compound, symmetry, case, method, remark, calculated electronic band gap [eV], experiment
half-Heusler NiTiSb, -, -, r2SCANh, -, 0.00, -
orthorhombic CoSi (cobalt monosilicide), "Pnma, orthorhombic", -1.2% biaxial strain in the (001) plane, LDA (VWN), -, 0.00, -
orthorhombic Sr3BaO8, "Pmm2, orthorhombic", -, evGW0@r2SCAN, -, 5.38, -
rhombohedral Cu2BaSi, "R3m, rhombohedral", -, HISS, -, 0.00, -
triclinic BiSrBaSbO6, "P-1, triclinic", -, r2SCAN, -, 2.35, -
HfAuGa, F-43m, -, PBEsol, -, 0.53, -
triclinic AgC3O2N4H3, "P-1, triclinic", -, GW (G0W0 from r2SCAN), -, 5.65, -
C6H15Cl3N3Sc, P21/m, -, r2SCAN+rVV10, -, 4.80, -
orthorhombic In2Cu5Ba, "Immm, orthorhombic", -, r2SCAN, -, 0.00, -
RhCu7, Fm-3m, "+2% biaxial strain in the (001) plane, other dimensions held", HSE06, -, 0.00, -
Ba3IrC4, C2/m, -, r2SCAN, -, 0.00, -
BaPdF5, P-1, -, r2SCAN, -, 1.24, -
Rb2CeP2S7, C2, -, r2SCAN+rVV10, -, 0.92, -
triclinic C6H10Br2HgN2S4, "P-1, triclinic", -, DD-PBE0, -, 5.16, -
orthorhombic TiInCuSe2S, "Cmcm, orthorhombic", -, r2SCAN, -, 0.00, -
hexagonal MoZr2C2, "P-6m2, hexagonal", -, BEEF-vdW, -, 0.00, -
Lu5Co6Ni5, Imm2, -, r2SCAN, -, 0.00, -
triclinic C4H10N4O2, "P-1, triclinic", at 4 GPa, HSE06+D3, -, 6.45, -
monoclinic C4H4N4O, "P21/c, monoclinic", -, HSE06, -, 4.77, -
orthorhombic CuDyS2, "Pnma, orthorhombic", -, HSE06, 4f levels left out, 2.59, -
monoclinic SnGe2S4Te2, "Cm, monoclinic", on the lattice of Ti2SnS4Te2, rVV10, -, 0.00, -
monoclinic Zn16Mg7PbS24, "Pm, monoclinic", -, DD-RSH-CAM with spin-orbit coupling, -, 3.39, -
Cs2AlTi2BO8, I-42d, -, G0W0 with spin-orbit coupling, -, 6.93, -
β-uranic oxide, -, -, B3LYP, -, 3.54, band gap = 2.17 eV (experimental value quoted from Idriss)
Nb2WSeS5, Cm, -, HSE06, -, 0.00, -
CaS2, Pna21, -, rev-vdW-DF2, -, 2.01, -
γ-molybdenum monocarbide, "P-6m2, hexagonal", +2% biaxial strain in the (0001) plane, HSE06, -, 0.00, "unstrained MoC (NaCl type, Fm-3m): band gap = 0 eV (a metal, no gap)"
tetragonal AlP (aluminum monophosphide), "P42/mnm, tetragonal", -, HSE06, -, 2.52, "AlP (zincblende, F-43m): band gap = 2.43 eV (300 K, indirect)"
VHfTaC3, I4mm, "(110) surface, 6.6 Å film", HSE06, -, 0.00, -
Co3Pd4Be5, P4/mmm, -, r2SCAN, -, 0.00, -
monoclinic C10H21ClN2O, "P21, monoclinic", -, r2SCAN+rVV10, -, 3.22, -
tetragonal AuIr3Y4, "P4/mmm, tetragonal", +3% uniaxial strain along [100], TM, -, 0.00, -